Simulation summary

Sr$_3$Os$_2$O$_9$ [R$\bar{3}$m, No. 166] by HSE06 -> max abs(m) in Os atomic spheres 0.76 μ_B, max abs(m) in O atomic spheres 0.12 μ_B
CsMnTiOF5 [Imma] by HSE06 -> max abs(m) in Mn atomic spheres 4.23 μ_B
sidorenkite (sodium manganese carbonophosphate) by HSE06 -> max abs(m) in Mn atomic spheres 4.21 μ_B
Tl$_2$CuCdF$_6$ [I4/mmm, No. 139] by HSE06 -> max abs(m) in Cu atomic spheres 0.83 μ_B
cobaltous sulfate [I$\bar{4}$, No. 82] by HSE06 -> max abs(m) in Co atomic spheres 2.55 μ_B; vs experiment: CoSO4 (Pnma): ordered moment 3.22 μB (for Co, 4.2 K, neutron diffraction)
Tl$_2$MgFeF$_6$ [Immm, No. 71] by HSE06 -> max abs(m) in Fe atomic spheres 3.52 μ_B
TbBiNi$_2$O$_6$ [R3, No. 146] by HSE06 (remark: 4f moments left out) -> max abs(m) in Ni atomic spheres 1.69 μ_B
Fe$_3$TiSn$_2$(PO$_4$)$_6$ [R3, No. 146] by HSE06 -> max abs(m) in Fe atomic spheres 4.07 μ_B, max abs(m) in Sn atomic spheres 0.23 μ_B, max abs(m) in O atomic spheres 0.12 μ_B
Mg(VO)$_2$(PO$_4$)$_2$ [C2/m, No. 12] by HSE06 -> max abs(m) in V atomic spheres 0.72 μ_B, max abs(m) in O atomic spheres 0.10 μ_B
CuCo5O8 [R-3m] by HSE06 -> max abs(m) in Co atomic spheres 2.45 μ_B, max abs(m) in Cu atomic spheres 1.06 μ_B, max abs(m) in O atomic spheres 0.10 μ_B
Rh$_3$S$_4$ [Fd$\bar{3}$m, No. 227] by HSE06 -> max abs(m) in Rh atomic spheres 1.02 μ_B
Ba$_3$ScSn$_2$O$_9$ [P$\bar{3}$m1, No. 164] by HSE06 -> max abs(m) in O atomic spheres 0.14 μ_B
ordered Rb0.5K1.5RuO4 [P-3m1, trigonal] by HSE06 -> max abs(m) in Ru atomic spheres 0.82 μ_B, max abs(m) in O atomic spheres 0.17 μ_B
LaBi$_3$Mn$_4$O$_{12}$ [Pm, No. 6] by HSE06 -> max abs(m) in Mn atomic spheres 3.36 μ_B
Sr3Cr2ZrO9 [C2] by HSE06 -> max abs(m) in Cr atomic spheres 1.65 μ_B
Cr$_4$Zr$_3$NbF$_{24}$ [Pm, No. 6] by HSE06 -> max abs(m) in Cr atomic spheres 3.17 μ_B, max abs(m) in Nb atomic spheres 0.48 μ_B
AgIr$_3$O$_9$ [P2$_1$/m, No. 11] by HSE06 -> max abs(m) in Ir atomic spheres 0.81 μ_B, max abs(m) in O atomic spheres 0.45 μ_B, max abs(m) in Ag atomic spheres 0.24 μ_B
Ag6NiF12 [R-3] by HSE06 -> max abs(m) in Ni atomic spheres 1.67 μ_B, max abs(m) in Ag atomic spheres 0.42 μ_B, max abs(m) in F atomic spheres 0.15 μ_B
CoInGaO4 [Imma] by HSE06 -> max abs(m) in Co atomic spheres 2.64 μ_B
PaTe$_2$Cl$_2$ [C2/m, No. 12] by HSE06 -> max abs(m) in Pa atomic spheres 0.91 μ_B
Li2CeMnCl8 [P2/m] by HSE06 -> max abs(m) in Mn atomic spheres 4.41 μ_B
NaCu$_3$F$_7$ [C2/c, No. 15] by HSE06 -> max abs(m) in Cu atomic spheres 0.82 μ_B
Ba$_2$Co(AsO$_4$)$_2$ [P$\bar{1}$, No. 2] by HSE06 -> max abs(m) in Co atomic spheres 2.61 μ_B